First-principles data

Compound & Space group & Case & Theory & Remark & Result & experiment \\
\hline
hexagonal ordered Rb0.5Na0.5Hg2 & P6/mmm & - & r²SCAN & - & Hg 5d projected DOS at the Fermi level (states/eV per Hg atom) 0.005 & - \\
rhombohedral Ta2Au3Cu3Te8 & R3m & - & r²SCAN & - & bulk modulus K 31 GPa & - \\
monoclinic Al4MgO7 & C2/c & CB electrons & r2SCAN with spin–orbit coupling & - & peak τ-scaled power factor σS²/τ at 300 K 2.7 ×10¹⁰ W/(m K² s); peak τ-scaled power factor σS²/τ at 600 K 7.4 ×10¹⁰ W/(m K² s); peak τ-scaled power factor σS²/τ at 900 K 13 ×10¹⁰ W/(m K² s) & - \\
tetragonal Ga2IrRu & P4/mmm & - & HLE17 & - & computed energy band gap 0.0 eV & - \\
orthorhombic CuNiFe & Imm2 & - & r2SCAN with spin–orbit coupling & - & MAE/V 0.26 MJ/m³; E_MAE 0.027 meV per magnetic atom; magnetic anisotropy field HK 0.52 T; magnetic hardness parameter κ 0.46; BH_max limit 304 kJ/m³; spin contribution to the magnetization 1.25 T & - \\
BaCaSnO4 & Cmc21 & on the lattice of BaSrSnO4 & evGW0@r2SCAN & - & computed minimum direct band gap 4.676 eV & - \\
trigonal Ca2SrO3 & P-3m1 & p-type conduction & HSE06 with spin–orbit coupling & - & peak τ-scaled power factor σS²/τ at 600 K 51 ×10¹⁰ W/(m K² s); peak τ-scaled power factor σS²/τ at 900 K 75 ×10¹⁰ W/(m K² s) & - \\
monoclinic CuLiNaH3 & P21/m & - & HSE06 & - & computed min. direct gap 3.70 eV; computed band-gap energy (incl. SOC) 3.19 eV & - \\
trigonal NpCuKCl6 & P-31c & - & r2SCAN+U+rVV10 & - & principal component of the electric field gradient at the potassium site -0.93 ×10²¹ V/m²; EFG asymmetry parameter η at the K site 0.00; abs(CQ) for K 1.36 MHz; frequency of the uppermost K NQR line 0.681 MHz; principal component of the electric field gradient at the copper site 0.37 ×10²¹ V/m²; EFG asymmetry parameter η at the Cu site 0.00 & - \\
L12 Cu3Al & - & - & r²SCAN & - & E_form -0.2 eV atom⁻¹ & Cu3Al (phase not stated): formation enthalpy = -16.8 kcal/mol (298 K) \\
rhombohedral Mg4Y2C3Se & R-3m & - & r²SCAN & - & E_form -0.3 eV atom⁻¹ & - \\
ThCoGa4 & Cmcm & - & r²SCAN & - & Th 6d projected DOS at the Fermi level (states/eV per Th atom) 0.36; Th 5f projected DOS at the Fermi level (states/eV per Th atom) 0.31; Co 3d projected DOS at the Fermi level (states/eV per Co atom) 0.65; Ga 4s projected DOS at the Fermi level (states/eV per Ga atom) 0.037; Ga 4p projected DOS at the Fermi level (states/eV per Ga atom) 0.22 & - \\
orthorhombic VBaSe4 & Pna21 & - & r²SCAN & the magnetic order is undecided & magnetization M 0.0 μ_B/atom & - \\
monoclinic terbium orthotantalate (TbTaO4) & C2/c & - & r²SCAN & - & Fröhlich polaron coupling constant for holes 3.97; binding energy of the hole polaron 282 meV; averaged LO-phonon energy ELO 67 meV & - \\
tetragonal Co5Ta4As5 & I-4 & Ge(As), 8g site at (0.09, 0.21, 0.75), under growth conditions most favorable to the defect & r2SCAN with HSE06 band edges & - & defect formation energy with EF halfway between the VBM and CBM 0.57 eV & - \\
beta-gallium(II) selenide & - & under 2 GPa & PET-OMat-S+D3(BJ) (machine-learned potential) & - & direction-averaged lattice contribution to the thermal conductivity at 300 K 14.09 W/(m K); lattice thermal conductivity perpendicular to the c axis at 300 K 19.48 W/(m K); c-axis lattice thermal conductivity at 300 K 3.309 W/(m K); Tr(κL)/3 at 300 K with zero isotopic mass variance 14.71 W/(m K) & GaSe (P-6m2) at ambient pressure: thermal conductivity = 16.2 W/(m K) (single crystal, in the basal plane, 300 K, read from curves of Guseinov & Rasulov 1966), thermal conductivity = 2 W/(m K) (single crystal, along c, 300 K, read from curves of Guseinov & Rasulov 1966); GaSe (phase not stated) at ambient pressure: thermal conductivity = 9 W/(m K) (in the basal plane) \\
monoclinic Sn2GeF8 & C2/m & p-type conduction & r2SCAN with spin–orbit coupling & - & peak τ-scaled power factor σS²/τ at 300 K 19 ×10¹⁰ W/(m K² s); peak τ-scaled power factor σS²/τ at 600 K 22 ×10¹⁰ W/(m K² s); peak τ-scaled power factor σS²/τ at 900 K 20 ×10¹⁰ W/(m K² s) & - \\
orthorhombic BiInO3(010) on a cubic BAs(110) substrate & - & - & r2SCAN+rVV10 & - & ideal work of separation (W_sep) 2.55 J/m²; minimum interfacial distance 1.41 Å; interfacial dipole -2.22 eV & - \\
trigonal Bi2Ba9AsO3 & P-3m1 & - & r²SCAN & - & E_form -1.7 eV atom⁻¹ & - \\
SrCaMn2Bi2H2 & P3m1 & - & HSE06 & - & computed energy band gap 1.2 eV & - \\
cubic Pd2CuO4 & Fd-3m & - & r2SCAN+U & - & Re εr at 633 nm wavelength 4.8; dielectric loss factor ε″ at 633 nm wavelength 23 & - \\
orthorhombic ZnCd2Se3 & Imm2 & CB electrons & HSE06 with spin–orbit coupling & - & S (900 K, doping 1e+18 cm⁻³) -370 μV K⁻¹; S (900 K, doping 1e+19 cm⁻³) -186 μV K⁻¹; S (900 K, doping 1e+20 cm⁻³) -63 μV K⁻¹ & - \\
triclinic LiMnO5P & P-1 & - & HSE06 & - & largest magnitude of the magnetisation integrated over one Mn-centred atomic sphere 2.46 μB & - \\
C10H16Br6In2P2 & Pm & - & r2SCAN+rVV10 & - & ΔE(VB1–VB2) 0.08 eV & - \\